Simulation summary

crystal & symmetry & functional & result & experimental value \\
\hline
cubic Co2MnSi(110) on a cubic MgAg(110) substrate & - & r2SCAN+rVV10 & work of separation 2.62 J/m2; shortest film–substrate distance 2.65 angstrom; ΔΦ (Co2MnSi relative to MgAg) 0.576 eV & - \\
GeTeZr & No. 129 & rev-vdW-DF2 & average volume per atom 21.7 Å³ per atom & volume 21.42 Å³/atom (diffraction) \\